Compound & Space group & experiment & Theory & Atomic volume [Å^3/atom] \\
\hline
LiCuTe & F-43m & - & HSEsol & 18.5 \\
Ca9B2C4Cl8 & Cmcm & volume = 20.50 Å³/atom (diffraction) & r2SCAN meta-GGA & 20.5 \\
NaIn2Cl3 & Immm & - & DFT (PBEsol) & 27.6 \\
Sr8Mn3N9 & P2_1/c & volume = 18.43 Å³/atom (293 K, diffraction) & r2SCAN meta-GGA & 18.1 \\
LaYCu2Al6 & Amm2 & - & MACE-MPA-0 (machine-learned potential) & 19.0 \\
Pb2CdI6 & P-31m & - & DFT-LDA & 37.8 \\
Sr2CuZn & R3m & - & HSEsol & 32.6 \\
SrAgP & P-6m2 & SrAgP (P63/mmc): volume = 23.09 Å³/atom (diffraction) & r2SCAN meta-GGA & 23.6 \\